DFT results

At the DFT-PBEsol level, CoNi₃Cu₂Sn₂ (Fmmm) (pressure: 1.5 GPa) shows a lowest optical phonon at the zone centre (negative if imaginary) of 74.91 cm⁻¹.
At the DFT (r2SCAN) level, Y₂Sc₃Se₆ (C2/m) shows a nearest neighbours (Sc–Se) of 2.72 Å and a nearest neighbours (Y–Se) of 2.82 Å.
At the r2SCAN shifted to the HSE06 gap level, Cu2ZnSiSe4 (Pmn21) shows a calculated onset above band gap of 0.22 eV, an onset of direct absorption at 10 per μm of 3.16 eV, a direct absorption at 589 nm of 2.9 per μm and an efficiency of an ideal solar cell 0.5 μm thick by direct absorption of 23.8 %.
According to DFT-PBEsol, Sn₅Se₇ (C2/m) has a bulk modulus of 39 GPa.
At the r2SCAN+rVV10 level, Ta₃TeCl₇ (P3̄m1) shows an electrons per atom (filled shells, Ta 5d) of 3.7, a band centre from the valence band top (filled shells, Ta 5d) of -2.87 eV, an electrons per atom (filled shells, Te 5s) of 1.8, a band centre from the valence band top (filled shells, Te 5s) of -10.77 eV, an electrons per atom (filled shells, Te 5p) of 4.1 and a band centre from the valence band top (filled shells, Te 5p) of -2.29 eV.
According to DFT (r2SCAN), Sr₃Sc₄O₉ (R3) has a static dielectric constant of 32.
According to r2SCAN+rVV10, tetragonal MoO₂(101) covered by tetragonal In(101) has a work of separation of 1.09 J/m² and a shortest distance across of 2.43 Å.
Measurements on ZnTe (zinc blende, F-43m) find a hole mass of 0.6 m_e (single value). Measurements on ZnTe (zincblende, F-43m) find a hole mass of 0.68 m_e (300 K). According to r2SCAN+rVV10, ZnTe (P6₄22) has a hole mass (in the ab plane) of 2.1 m_e and a hole mass (along c) of 0.12 m_e.
According to DFT (r2SCAN), Na₄H₂O₂BrCl (Pm) has a volume of 16 Å³/atom.
According to hybrid DFT (HSE06), the (110) facet of rocksalt MgS (outermost layer MgS, subsurface MgS, from the bulk band edges) has a surface ionization energy of 6.1 eV.
At the DFT (r2SCAN) level, CuBSeS (I212121) shows an electron density of states mass of 0.88 m_e, an effective density of conduction states at 300 K of 2.1e+19 per cm³, a distance to the next conduction band of 0.96 eV, a hole mass of 0.87 m_e, a hole density of states mass of 1.1 m_e and an effective density of valence states at 300 K of 2.7e+19 per cm³.
According to r2SCAN+rVV10, ordered In₀.₅Al₀.₅Sb (P4̄m2) has a shear modulus of 26.8 GPa, a Young's modulus of 68.5 GPa, a Poisson ratio of 0.28, a density of 5.04 g/cm³, a hydrostatic bulk modulus of 51.6 GPa and a universal anisotropy index of 0.52.
According to r2SCAN+rVV10 with HSE06 band edges, selenium-site nitrogen (N_Se) in B1 CaSe has a unpaired electrons (charge +2) of 1, a unpaired electrons (charge +1) of 0.00, a unpaired electrons (charge 0) of 1 and a unpaired electrons (charge -1) of 0.00.
At the r2SCAN+rVV10 level, ordered RbTe₀.₅S₁.₅ (P2₁/c) shows a field gradient Vzz (Te) of -37.2 ×10²¹ V/m² and a field gradient's asymmetry (Te) of 0.06.
At the DFT (r2SCAN) level, CrPt₂Cu (I4/mmm) shows a nearest neighbours (Cr–Pt) of 2.68 Å and a nearest neighbours (Pt–Cu) of 2.68 Å.
According to DFT (r2SCAN), LiCmW₂O₈ (P1̄) has a sizes of spin moments (with spin-orbit coupling, Cm) of 6.28 μB.
As measured, RbF (Fm-3m) has a volume of 22.43 Å³/atom (diffraction). At the CHGNet 0.3.0 (machine-learned potential) level, rocksalt RbF shows a volume of 24 Å³/atom.
At the DFT (r2SCAN) level, NaScBi₂O₆ (R3) shows a mean electron effective mass of 0.51 m_e.
According to DFT (r2SCAN), Zr₂Ag (Cmcm) has an interband ε2 (3 eV) of 15 and an interband ε2 (5 eV) of 6.3.
At the r2SCAN+rVV10 level, C16H15BrN2O2 (Cc) shows an electron mass (at 3° from [10−1]) of 0.83 m_e and an electron mass (at 20° from the normal to the bc plane) of 3.5 m_e.
According to r2SCAN+U, La₃TiO₆ (Cmc2₁) has a mean spins with what they induce (Ti) of 1 μB.
At the r2SCAN+rVV10 level, C36H12F4N4 (P-1) shows an energy above hull of 357 meV/atom, a cohesive energy of 5.87 eV/atom and a density of 1.60 g/cm³.
According to MEAM (force field), Co₃Ni (P6₃/mmc) (-1.6% uniaxial deformation along [11̄00]) has a volume of 11 Å³/atom.
According to DFT (r2SCAN), Rh3PtB (C2/m) has a net magnetic moment of 0.4 μB/atom.
At the r2SCAN+U level, Mn₃WO₆ (R3̄) shows a mean Bader charge (Mn) of 1.57 e, a mean Bader charge (W) of 3.20 e and a mean Bader charge (O) of -1.32 e.
At the hybrid DFT (HSE06) level, AlTaO₄ (P2/c) shows a calculated band gap of 5.3 eV.
According to r2SCAN+U+rVV10 shifted to the HSE06 gap, MgMn(OH)₂Cl₂ (P3m1) has a refractive index at long wavelengths of 1.75, an electronic permittivity of 3.05, a refractive index at 589 nm of 1.77, a birefringence at long wavelengths of 0.011, a birefringence at 589 nm of 0.009 and a Abbe number of 49.
At the r2SCAN+rVV10 level, SbAs2P (Pm) shows a layer thickness between outermost nuclei of 1.86 Å, a layer spacing in the crystal of 4.23 Å and a shortest contact between layers of 3.31 Å.
According to the learned potential PET-OMATPES, at its own relaxed structure and not DFT's, SrScCoRuAg (Pm) has a volume in a learned potential, at its own relaxed structure of 21.68 Å³ per atom, a formation energy in a learned potential, at its own relaxed structures of -0.242 eV per atom and an energy above rivals in a learned potential, at its own relaxed structures of 97 meV per atom.
At the r2SCAN+rVV10 level, RuSn₆Bi₂ (P6̄2m) shows a shear modulus of 13.6 GPa, a Young's modulus of 37.9 GPa, a Poisson ratio of 0.40, a density of 8.63 g/cm³, a hydrostatic bulk modulus of 60.5 GPa and a universal anisotropy index of 0.62.
At the DFT (r2SCAN) level, Cu₃TiSe₄ (P4̄3m) shows a mean Bader basin volume (Cu) of 15.0 Å³, a mean Bader basin volume (Ti) of 9.9 Å³ and a mean Bader basin volume (Se) of 30.9 Å³.
At the hybrid DFT (HSE06) level, Sc₂Te (Pnma) shows a calculated band gap of 0.0 eV.